The first ionization energy is 606 kJ/mol for Cf and 614 kJ/mol for Es.